{"formula": "BiGaSb2S6", "sg": "R3m", "xc": "rVV10", "lowest q = 0 optical phonon frequency ν_opt (minus sign if imaginary) [cm^-1]": -41.15}
{"formula": "(111) Nb3B3C surface", "sg": "Cmcm", "xc": "r2SCAN+rVV10", "surface energy per unit area [J m-2]": 2.70}
{"formula": "alpha-BaAl2Ge2", "case": "electron carriers", "xc": "HSE06 + spin-orbit coupling", "300 K Seebeck coefficient when doped to 1e+18 carriers per cubic centimeter [μV K⁻¹]": -9, "300 K Seebeck coefficient when doped to 1e+19 carriers per cubic centimeter [μV K⁻¹]": -14, "300 K Seebeck coefficient when doped to 1e+20 carriers per cubic centimeter [μV K⁻¹]": -50, "300 K Seebeck coefficient when doped to 1e+21 carriers per cubic centimeter [μV K⁻¹]": -15}
{"formula": "Zr2Ta2Pt", "sg": "I4/mmm", "xc": "DFT-PBEsol", "ΔE_f [eV per atom]": -0.43}
{"formula": "LiNdO2", "sg": "P21/c", "xc": "PBEsol, with HSE06's band energies", "share of electron resistivity from LA and TA phonon scattering (nearest 5%) [%]": 5, "electron momentum scattering time [fs]": 12, "mobility of electrons along the most favourable axis, calculated with full matrix elements [cm²/Vs]": 28, "abs(S) at n_e = 10¹⁸ cm⁻³ (same model) [μV K⁻¹]": 530, "HSE06 electron DOS effective mass [m_0]": 2.29, "electron mobility weighted by the density-of-states effective mass to the power 3/2 [cm²/Vs]": 55}
{"formula": "BP(110) (F-43m) grown on MgWO4(010) (P2/c)", "xc": "r2SCAN+rVV10", "work of separation per unit area [J m-2]": 0.31, "shortest film–substrate distance [Å]": 1.48, "interface dipole barrier [eV]": 1.31}
{"formula": "Ti3InN(100) (Pm-3m) grown on VTc(100) (Pm-3m)", "xc": "r2SCAN+rVV10", "work of separation per unit area [J m-2]": 6.36, "shortest film–substrate distance [Å]": 2.06, "CPD [eV]": -0.233}
{"formula": "La2PdAl4Ge2", "sg": "I4/mmm", "xc": "DFT-r2SCAN", "shear modulus μ [GPa]": 54.9, "Young's modulus [GPa]": 135, "ν": 0.23, "ρ [g/cm3]": 5.59, "bulk modulus [GPa]": 82.9, "A_U": 0.06}
{"formula": "NO2F", "sg": "Cc", "xc": "BSE on r2SCAN", "linear dichroism at the F 1s absorption edge [Mb]": 8.85, "Bethe-Salpeter exciton binding energy E_b of the first F 1s absorption peak [eV]": 6.2}
{"formula": "HfTi4N6", "sg": "Cmcm", "xc": "DFT (LDA)", "incompressibility [GPa]": 287}
{"formula": "BaCoSbO5", "sg": "C2/c", "xc": "r2SCAN+U", "largest on-site spin moment (sphere-integrated) [μB]": 2.85}
{"formula": "MnCoIr6", "sg": "P4/mmm", "xc": "DFT-r2SCAN", "magnitude of the Mn spin magnetic moment with spin-orbit coupling [μB]": 3.37, "magnitude of the Co spin magnetic moment with spin-orbit coupling [μB]": 2.07, "magnitude of the Ir spin magnetic moment with spin-orbit coupling [μB]": 0.31, "total spin mag. moment incl. SO coupling [μB per formula unit]": 0.49}
{"formula": "Sr2Pt3Ga4Sn", "sg": "P-4m2", "xc": "DFT-r2SCAN", "theoretical SOC-corrected band gap [eV]": 0.00}
{"formula": "La5AuGe2", "sg": "I4/mcm", "xc": "DFT-r2SCAN", "principal component of the electric field gradient at the germanium site [×10²¹ V/m²]": -4.22, "EFG asymmetry (Ge)": 0.39, "magnitude of the Ge quadrupole coupling constant [MHz]": 20.0, "position of the highest-frequency peak in the germanium NQR spectrum [MHz]": 3.29}
{"formula": "Sr2P3", "sg": "Pnna", "xc": "DFT-r2SCAN", "4d-projected local density of states at the Fermi level per eV per strontium atom": 0.19, "3p-projected local density of states at the Fermi level per eV per phosphorus atom": 0.29}
{"formula": "CaAg2SnSe4", "sg": "I222", "case": "119Sn Mössbauer resonance", "xc": "r2SCAN+rVV10", "Sn Mössbauer shift δ (w.r.t. CaSnO3 or SnO2) [mm/s]": 1.60, "quadrupole splitting ΔE_Q of Sn [mm/s]": 0.09, "principal component of the electric field gradient at the tin site [×10²¹ V/m²]": -1.09, "EFG asymmetry (Sn)": 0.06}
{"formula": "CaAu6Al4", "sg": "P-6m2", "xc": "DFT-r2SCAN", "ε″ (interband, 0.5 eV)": 91, "ε″ (interband, 0.75 eV)": 77, "ε″ (interband, 1 eV)": 55, "ε″ (interband, 1.25 eV)": 33, "ε″ (interband, 1.5 eV)": 25, "ε″ (interband, 2 eV)": 18}
{"formula": "Ag2BeSiS4", "sg": "I-4", "xc": "DFT-r2SCAN", "maximum longitudinal piezoelectric coefficient e_33* [C m⁻²]": 0.27, "maximum longitudinal piezoelectric strain coefficient [pC/N]": 5.5, "max. piezo charge constant d (shear mode) [pC/N]": 13.3, "hydrostatic charge coefficient d_h (absolute value) [pC/N]": 0.0, "maximum longitudinal piezoelectric voltage coefficient [mV m/N]": 70.6, "maximum k_t² [%]": 0.8}
{"formula": "MgGa4Al3", "sg": "Pmma", "xc": "DFT-r2SCAN", "distance between the nearest gallium and aluminum atoms [Å]": 2.79, "distance between the nearest magnesium and gallium atoms [Å]": 2.88}
{"formula": "enargite-type Cu3PSe4", "xc": "DFT-HSE06", "theoretical smallest direct band-gap energy E_g,dir [eV]": 1.07, "theoretical SOC-corrected band gap [eV]": 1.04, "expt.": "band gap 1.4 eV (powder, 295 K, diffuse reflectance), band gap 1.35 eV (optical band gap)"}
{"formula": "V2PdPtGe2", "sg": "Pmc2_1", "xc": "MACE-MPA-0 (machine-learned potential)", "remark": "not the ground state", "ΔE_f [eV per atom]": -0.37}
{"formula": "TaRu3", "sg": "P-6m2", "xc": "r2SCAN+DMFT at 600 K with a fixed double counting, paramagnetic", "energy gap from paramagnetic DMFT [eV]": 0.0, "ratio of the DMFT effective mass to the band mass": 1.13, "DMFT instantaneous local magnetic moment [μB]": 1.556, "long-lived local magnetic moment (DMFT) [μB]": 0.09}
{"formula": "VMn4Ga3", "sg": "P4/mmm", "xc": "DFT-r2SCAN", "ħω_p [eV]": 4.20, "root mean square (RMS) electron velocity on the Fermi surface [×10⁵ m/s]": 5.58, "bulk resistivity × electron mean free path [×10⁻¹⁶ Ω m²]": 18.3, "minimum plasma frequency [eV]": 2.43, "ω_p,max [eV]": 4.84, "ρλ product along the best axis [×10⁻¹⁶ Ω m²]": 14.3}
{"formula": "NiGe(001) (Pnma) contact on Sc2Si2O7(010) (C2/m)", "xc": "r2SCAN+rVV10 with HSE06 band edges", "remark": "this method failed a lab check: a barrier's change between two metals on one substrate", "electron Schottky barrier [eV]": 2.23, "hole Schottky barrier [eV]": 4.16}
{"formula": "W3Au", "sg": "Pm-3n", "xc": "AM05", "ΔE_f [eV per atom]": 0.31}
{"formula": "Ba3Sc2Cr2As2O5", "sg": "I4/mmm", "case": "neutral O vacancy, site 8g at 0 0.5 0.08, O-rich", "xc": "DFT-r2SCAN", "ΔE_f without atomic relaxation [eV]": 6.22, "net magnetic moment change Δμ [μB]": 0.0}
{"formula": "MnZr(AsO4)2", "sg": "I-4m2", "xc": "r2SCAN+U", "electron eff. mass (ab plane) [m_0]": 0.52, "electron effective mass along the c axis [m_0]": 0.49}
{"formula": "CsKPoO3", "sg": "P-3m1", "xc": "DFT-r2SCAN", "volume per atom [Å³ per atom]": 23.3}
{"formula": "a-LaSiO (atomic ratio La:Si:O = 18.2:18.2:63.6)", "case": "potassium interstitial (K(i)), mean of the individual site values", "xc": "DFT-r2SCAN", "remark": "the same calculation in HSE06 failed its lab check; a learned potential made the glass", "charge-state transition level (0/1+) referenced to the VBM [eV]": 4.10}
{"formula": "(100) Ni3Sn surface", "sg": "I4/mmm", "case": "7.5 Å thick film", "xc": "DFT-r2SCAN", "mean density of states in a window of roughly ±0.2 eV centred on E_F [states/eV per atom]": 1.163}
{"formula": "monolayer ZrS3 on NiAl(110)", "xc": "r2SCAN+rVV10", "remark": "the sheet didn't stay whole", "unrelaxed W_sep [J m-2]": 1.94, "monolayer–substrate separation [Å]": 2.27, "contact work function [eV]": 4.89, "shift of the vacuum level caused by the 2D overlayer [eV]": 0.0229}
{"formula": "film of CdS(110) (F-43m) on K3AuO(110) (Pm-3m)", "xc": "r2SCAN+rVV10 with HSE06 band edges", "valence-band edge of CdS above that of K3AuO [eV]": -1.42, "conduction-band edge of CdS above that of K3AuO [eV]": -0.722}